First-principles data

We ran DFT (r2SCAN) on Ta3C2As (P63/mmc) and found that its interband ε2 (0.5 eV) is 112, its interband ε2 (0.75 eV) is 63, its interband ε2 (1 eV) is 54, its interband ε2 (1.25 eV) is 36, its interband ε2 (1.5 eV) is 32 and its interband ε2 (2 eV) is 29.
When Sr2VS4 (Pnn2) is calculated with r²SCAN+rVV10, the bulk over shear modulus is 2.22, the longitudinal sound speed is 4.39 km/s, the transverse sound speed is 2.33 km/s, the mean sound speed is 2.60 km/s, the Debye temperature is 264 K and the minimum lattice thermal conductivity is 0.58 W/(m K).
We ran HSE06+D3 on Zr2PdS6 (P-1) and found that its mean electron effective mass is 0.44 m_e.
When the lanthanum fluoride selenide(10-11) surface (P63/mmc) (top layer half a layer of Se, then F, from the bulk band edges) is calculated with hybrid DFT (HSE06), the surface electron affinity is 3.79 eV.
We ran HSE06 with spin–orbit coupling on electrons in rock-salt YAs (Fm-3m) and found that its Seebeck coefficient at 300 K (doping 1e+18 per cm³) is -12 μV/K, its Seebeck coefficient at 300 K (doping 1e+19 per cm³) is -12 μV/K, its Seebeck coefficient at 300 K (doping 1e+20 per cm³) is -14 μV/K and its Seebeck coefficient at 300 K (doping 1e+21 per cm³) is -15 μV/K.
When a vacancy on the O site (VO) in amorphous O-Hf (33.3 at.% Hf, balance O) (mean over sites) is calculated with DFT (r2SCAN) (remark: the same calculation in HSE06 failed its lab check; a learned potential made the glass), the transition level above valence band (+2/-1) is 3.73 eV.
When BaLaGa3O7 (Cmm2) is calculated with r²SCAN with the gap of HSE06, with independent particles, the highest principal long-wave refractive index is 1.83 and the energy of the single oscillator that stands for its dispersion is 10.5 eV.
We ran DFT (r2SCAN) on Pt2Mo-type MoNi2 (Immm) and found that its elastic constant (C44) is 159 GPa, its elastic constant (C55) is 54.7 GPa and its elastic constant (C66) is 146 GPa.
We ran r²SCAN with HSE06 band edges on a vacancy on the Be sublattice (VBe) in ordered BeGe0.5Si0.5As2 (I-4) (site 2a at 0 0 0) (remark: further charges may be stable) and found that its zero phonon line (hole capture at charge -2) is 0.72 eV, its relaxation energy (hole capture at charge -2) is 0.10 eV, its mean phonon energy (hole capture at charge -2) is 33 meV, its lower bound on the Huang Rhys factor (hole capture at charge -2) is 3.0, its classical barrier to nonradiative capture (hole capture at charge -2) is 0.98 eV and its emission peak if radiative (hole capture at charge -2) is 0.62 eV.
We ran EAM (force field) on NiAl (P213) and found that its volume is 14.3 Å³/atom. In experiments on NiAl (Pm-3m), the volume is 11.96 Å³/atom (diffraction).
When Zr2TiN (Immm) is calculated with DFT (r2SCAN), the elastic constant (C11) is 279 GPa, the elastic constant (C12) is 82.1 GPa, the elastic constant (C13) is 76.1 GPa, the elastic constant (C22) is 326 GPa, the elastic constant (C23) is 93.4 GPa and the elastic constant (C33) is 236 GPa.
We ran r²SCAN shifted to the HSE06 gap on Ga3O3N (P-6) and found that its refractive index at 589 nm (across c) is 1.90 and its refractive index at 589 nm (along c) is 1.93.
We ran r²SCAN+rVV10 on Rb2Hg2UBr6 (C2/m) and found that its energy above hull is 123 meV/atom, its cohesive energy is 3.03 eV/atom, its density is 5.11 g/cm³ and its formation energy with spin-orbit coupling is -1.372 eV/atom.
When ZnCr2PaO8 (F222) is calculated with r²SCAN+U, the net spin moment (with spin-orbit coupling) is 3.00 μB per formula unit.
When YTiCo (P4/nmm) is calculated with DFT (r2SCAN), the colour CIELAB (L*) is 73, the colour CIELAB (a*) is 10, the colour CIELAB (b*) is -8 and the colour CIELAB (C*) is 12.
When the AlInP2(100) [P-4m2] [zincblende (110)]/ZnSe(110) [F-43m] interface is calculated with hybrid DFT (HSE06) (remark: not checked against measurements), the valence offset (film less substrate) is 0.54 eV and the conduction offset (film less substrate) is 0.38 eV.